With PET-OMAD-S (machine-learned potential), we obtain for BeS2Zn [P-4m2] a compression modulus of 84 GPa. With r2SCAN, we obtain for RhTe2Tl [R-3m] (no spin) a compression modulus of 45 GPa. Calculations on CdSe2Ta [P-6m2] with rev-vdW-DF2 yield a computed bandgap energy of 0.0 eV. With r2SCAN, we obtain for LaMgNaSb2 [P21/m] a signed distance to the hull of all other phases (positive above) of 48 meV per atom. Measurements on BeTe (F-43m) find a smallest direct gap of 4.2 eV. With GW (G₀W₀@PBE), we obtain for wurtzite beryllium telluride [P63mc] a computed direct band gap of 3.815 eV. Calculations on an ultrathin sheet of MoSeTe [P-3m1] (2 layers) with LDA yield a cleaving energy of 0.2 J m⁻². With r²SCAN+rVV10, we obtain for LiSb2Sn [P4/mmm] a calculated density of 6.15 g/cm³, a signed distance to the hull of all other phases (positive above) of 72 meV per atom, a cohesive energy (E_coh) of 2.85 eV atom⁻¹ and a Fermi-level density of states of 0.39 per eV per atom. Experimentally, unstrained Pt2Si (ZrH2 type, I4/mmm) has a = 3.93, c = 5.92 Å. Experimentally, unstrained Pt2Si (α, ZrH2 type, I4/mmm) has a density of 15.196 g/cm³ (at 34 at.% Si, X-ray density). With PBEsol, we obtain for tetragonal diplatinum silicide (+1.5% biaxial strain in the (001) plane) a length of lattice vector a of 3.987 Å, a lattice constant c of 5.841 Å, a calculated density of 14.96 g/cm³, an average distance from each atom to its closest neighbor of 2.471 Å, a shortest bond length from Pt to its first coordination sphere of 2.471 Å and a longest center-to-vertex distance in the Pt coordination polyhedron of 2.920 Å. With r2SCAN, we obtain for AlBN2 [P-4m2] an electron effective mass of 0.40 m_0. Calculations on the (331) face of FeSi2 (iron disilicide) [Fm-3m] with PBE (remark: perhaps lowered by a distortion) yield an E_surf of 1.4 J m⁻². Calculations on K2MnO7V2 [R-3m] with r²SCAN+U yield a calculated density of 2.74 g/cm³ and a signed distance to the hull of all other phases (positive above) of 32 meV per atom. With PET-OMat-S (machine-learned potential), we obtain for Pt2GeSi [P4/mmm] (remark: without LO-TO splitting) a highest Γ-point phonon frequency of 296 1/cm. Calculations on BaWO4 (barium tungstate) [I41/a] (on the lattice of PbWO4) with HSE06@PBE yield a computed bandgap energy of 6.4 eV. Calculations on As2CsNaO6 [C2] with r2SCAN yield a calculated density of 3.45 g/cm³, a signed distance to the hull of all other phases (positive above) of 43 meV per atom and a cohesive energy (E_coh) of 4.07 eV atom⁻¹. With PBEsol+DMFT at 600 K, we obtain for KMnCl3 (potassium manganese chloride) [Pm-3m] a proportion of states on the magnetic ions at the poorer edge of the DMFT band gap, defined as 0 if the gap is absent or set by a broad band of 32 % and an average long-lived magnetic moment of the Mn atoms from DMFT of 4.8 Bohr magnetons. With RPBE, we obtain for the (010) face of MoP2Ru2Ti [P21/m] a nitrogen adsorption energy calculated with the RPBE functional of -1.75 eV. Calculations on CaO2 [Cmce] with r2SCAN yield a volume of 13 Å^3/atom. With a learned potential, Reuss's bound at 300 K, on a structure that the potential relaxed and DFT didn't, we obtain for CdCu2HgIn2 [Pmma] a MLFF Reuss bound on the bulk modulus at T = 300 K of 64.8 GPa. In experiments on SiC (F-43m), the electron mass is 0.31 m_e (zincblende). Calculations on 3C-silicon carbide [F-43m] with PBE+D2 yield an electron effective mass of 0.29 m_0. Experiment gives K3Sb (Fm-3m) a band gap of 1.4 eV (cubic, p-type). With GW (G₀W₀@PBEsol), we obtain for cubic potassium antimonide a computed bandgap energy of 1.5 eV. With MACE-MPA-0 (machine-learned potential), we obtain for MgOSe [R3] a lowest optical phonon frequency at Γ (imaginary shown as negative) of 47.16 1/cm. With PBEsol, we obtain for zinc-blende tin carbide a VRH shear modulus G of 88.24 GPa, a Young's modulus (Voigt–Reuss–Hill average) of 217.4 GPa, a single-crystal elastic constant C11 of 210.3 GPa, a single-crystal elastic constant C12 of 97.38 GPa and a single-crystal elastic constant C44 of 119.1 GPa. As measured, W (Im-3m) has a volume of 15.85 Å³/atom (298 K, diffraction). Calculations on bcc tungsten with SevenNet-0 (machine-learned potential) yield a volume of 16 Å^3/atom. When unstrained AlAs (zincblende, F-43m) is measured, the band gap is 2.15 eV (298 K). Calculations on zinc-blende aluminum arsenide [F-43m] (on the lattice of GaAs) with HSE06@PBE yield a computed bandgap energy of 2.1 eV. With r2SCAN, we obtain for CuNbP2 [I-42d] a computed bandgap energy of 0.0 eV. With r2SCAN, we obtain for V3O7 (trivanadium heptoxide) [C2] (remark: the magnetic order is undecided) a site magnetic moment (max.) of 0.55 Bohr magnetons, a saturation magnetic polarisation J_s of 0.04 T and an energy by which FM order is favored over the best competing order of 0.0 meV per magnetic atom. Experimentally, BeS (F-43m) has a bulk modulus of 105 GPa. With PBEsol, we obtain for zinc-blende beryllium sulfide [F-43m] a compression modulus of 97 GPa. Calculations on GaNb8Ti [R3m] with r²SCAN with the coupling to phonons yield a Sommerfeld constant γ from r2SCAN of 56.56 mJ/(mol K²). With PW91, we obtain for ordered SnS1.5Se0.5 [P3m1] a computed direct band gap of 1.031 eV. With PBE+U, we obtain for KFe3O5 [R32] a calculated density of 4.37 g/cm³. With r²SCAN+rVV10, we obtain for CCa3N2Te2 [C2/m] a computed direct band gap of 1.81 eV. Calculations on Hg2Li2Te3 [Imm2] (temperature: 300, carriers: electrons, doping: 19) with r2SCAN yield an AMSET electron mobility along the second-best axis at 300 K of 268 cm² V⁻¹ s⁻¹, a fraction of electron scattering due to polar phonons in the pure crystal at 300 K of 99 %, a μ_n from AMSET at 300 K and 10¹⁹ electrons/cm³ of 465 cm² V⁻¹ s⁻¹, an electrical conductivity σ calculated with AMSET for 10¹⁹ cm⁻³ electron doping at 300 K of 744 S/cm, a maximum figure of merit zT under electron doping at 300 K using an assumed lattice thermal conductivity of 0.13 and an electron deformation potential of 2.9 eV.